{"compound": "Ba2BiNbO6", "space_group": "R-3", "method": "DFT (r2SCAN)", "energy separation ΔE to the next valence band [eV]": 1.52}
{"compound": "In2Rh2O7", "space_group": "Fd-3m", "method": "hybrid DFT (HSE06)", "calculated Eg^dir [eV]": 1.14}
{"compound": "cubic AgCdHgY", "space_group": "F-43m", "method": "DFT (r2SCAN)", "real part of the dielectric function at 633 nm": -14, "imaginary relative permittivity (2nk) at 633 nm": 13}
{"compound": "orthorhombic NbPt2Sn2Y", "space_group": "Pmn21", "method": "r2SCAN+SOC", "remark": "The undoped crystal's own electrons and holes change the coefficient by 10 μV/K or more up to 10¹⁸ per cm³ at 600 K and up to 10¹⁹ at 900 K, and the second set's often at heavier doping and lower temperature too. Those values, of which some even have their sign reversed, hang on the gap, and on giving electrons and holes the same relaxation time. HSE06 gives these bands a gap of 0.93 eV", "Sc (undoped, 300 K) [μV/K]": -485, "Sc (undoped, 600 K) [μV/K]": -287, "Sc (undoped, 900 K) [μV/K]": -224}
{"compound": "orthorhombic Co6CuTi5", "space_group": "Immm", "method": "DFT (r2SCAN)", "K0 [GPa]": 165}
{"compound": "orthorhombic europic fluoride", "method": "RPBE", "remark": "it relaxed far from the starting structure", "spin magnetic moment of Eu [μ_B]": 5.89}
{"compound": "rhombohedral AlGe3La9S21", "space_group": "R3", "method": "DFT (r2SCAN)", "shear modulus G [GPa]": 30.7, "E-modulus [GPa]": 79.4, "ν": 0.29, "mass density [g/cm3]": 4.42, "bulk modulus of elasticity [GPa]": 63.1, "universal anisotropy": 0.21}
{"compound": "KPbB5O9", "space_group": "P21/c", "method": "r2SCAN shifted to the HSE06 gap", "n (E ∥ b, λ = 589 nm)": 1.68, "refractive index (589 nm, 30° from c)": 1.69, "refractive index at 589 nm for light polarized at 34° to a": 1.71}
{"compound": "distorted perovskite calcium hafnium sulfide", "system": "(001) facet, terminated by 2 S, with S beneath, from the bulk band edges", "method": "hybrid DFT (HSE06)", "surface electron affinity [eV]": 4.1}
{"compound": "monoclinic AlF6FeIn", "space_group": "C2", "method": "r2SCAN+U", "K0 [GPa]": 42}
{"compound": "hexagonal C40 titanium disilicide", "system": "(0001) facet, 6.5 Å thick", "method": "DFT (LDA)", "calculated Eg [eV]": 0.0, "experimental value": "bulk TiSi2 (Fddd): band gap = 0 eV (a metal, no gap)"}
{"compound": "tetragonal MoNiPt2", "space_group": "I4/mmm", "method": "DFT (r2SCAN)", "K0 [GPa]": 278}